Calculated properties

According to PET-OMAD-S (machine-learned potential), pyrite-type platinum diphosphide has an atomic volume of 15.4 Å^3/atom. Measurements on it find a volume of 15.40 Å³/atom (diffraction).
At the MACE-MPA-0 (machine-learned potential) level, TaMo2N3 [P-62m] shows a lowest zone-center optical phonon frequency (negative if imaginary) of 146.8 cm-1.
According to DFT-PBE, the (11-20) surface plane of ordered Ga0.75Al0.25N [P3m1] (6.4 Å film) has a surface energy of 1.74 J m-2.
At the r2SCAN+rVV10 level, Sc3SnB [Pm-3m] shows an atomic volume of 19.9 Å^3/atom. In experiments on it, the volume is 19.10 Å³/atom (diffraction).
According to PBE+D3(BJ), a freestanding sheet of TiCrI6 [R3] (1 layer) has a cleavage energy of 0.28 J m-2.
According to DFT (r2SCAN), K5Ag3F12 [R-3] has a calculated energy gap of 0.46 eV.
According to DFT (r2SCAN), Li3LuRh4 [Cmmm] has a formation enthalpy of -0.21 eV per atom.
According to DFT-PBEsol, HfNiGe [F-43m] (-3.6% biaxial strain in the (001) plane) has an atomic volume of 15.4 Å^3/atom.
At the r2SCAN+rVV10 level, La4GeBr5 [C2/m] shows a magnetic moment of 0.00 μB/atom.
According to DFT-PBE, TiAgMoAl5 [P4/mmm] (remark: doubtful: it includes the strain energy of another functional's geometry) has a formation enthalpy of -0.21 eV per atom.
According to DFT (r2SCAN), B2S3 [R-3c] has a density of 2.06 g cm⁻³, a formation energy ΔEcp relative to the most competing phases of 91 meV per atom and an E_coh of 4.65 eV per atom. In the lab, B2S3 (amorphous) shows a density of 1.55 g/cm³ (298 K). In the lab, B2S3 (phase not stated) shows a cohesive energy of 4.4 eV per atom (heats of formation).
At the DFT (r2SCAN) level, AgSbP2Se6 [R-3] (remark: without LO-TO splitting) shows a highest optical phonon frequency at Γ of 459 cm-1.
At the DFT-PBE level, CsNaS [P4/nmm] shows a calculated energy gap of 2.43 eV.
According to SCAN, hexagonal diamond elemental silicon [P6_3/mmc] (+3% biaxial strain in the (0001) plane, other dimensions held) has a strain energy Es of 27.37 meV per atom and a mean in-plane stress (negative in compression) of 6.953 GPa.
According to HSE06@PBE, the (001) surface of high-temperature clinoenstatite (MgSiO3) [C2/c] (7.4 Å film) has a calculated smallest direct gap of 5.132 eV. Measurements on bulk MgSiO3 (enstatite, Pbca) find a band gap of 8.8 eV (300 K, normal-incidence specular reflectance).
At the DFT (r2SCAN) level, HfH [P42/mmc] shows a density of 12.07 g cm⁻³, a formation energy ΔEcp relative to the most competing phases of -13 meV per atom and a density of states at the Fermi energy of 0.35 per eV per atom.
According to MACE-MPA-0 (machine-learned potential), Ba4Ge2Se4Te3S [Pm] has an atomic volume of 34.4 Å^3/atom.
According to DFT-PBEsol, TiWC [I-4m2] has a density of 10.68 g cm⁻³, a mean nearest-neighbour distance of 2.041 Å, an a-axis lattice constant of 4.223 Å, a c lattice constant of 8.497 Å and a ⟨d⟩ from the W site to its 3 NNs of 2.076 Å.
At the hybrid DFT (HSE06) level, LiAgPo [F-43m] shows a calculated energy gap of 0.46 eV.
According to r2SCAN+rVV10, TiGeSb [P4/nmm] has a magnetic moment of 0.00 μB/atom.
According to r2SCAN+U+rVV10, Li3Ni4O7 [R3] has a saturation magnetization of 0.10 T and an energetic preference for ferromagnetism over the lowest-lying alternative ordering of -9 meV per magnetic atom.
At the DFT (r2SCAN) level, CeNi4B [P6/mmm] (no spin) shows a density of 8.64 g cm⁻³, an E_coh of 5.22 eV per atom and a density of states at the Fermi energy of 0.788 per eV per atom.
At the hybrid DFT (HSE06) level, palladium disulfide (PdS2) [Pbca] shows a formation enthalpy of -0.40 eV per atom. Experimentally, it has a formation enthalpy of -19 kcal/mol, or -0.275 eV/atom.
According to DFT (LDA), a (001) surface slab of VNi2 (about 8 Å thick, with Ag for the outermost Ni) has an electronic DOS in a window of about ±0.2 eV centered on the Fermi energy of 0.864 states/eV per atom.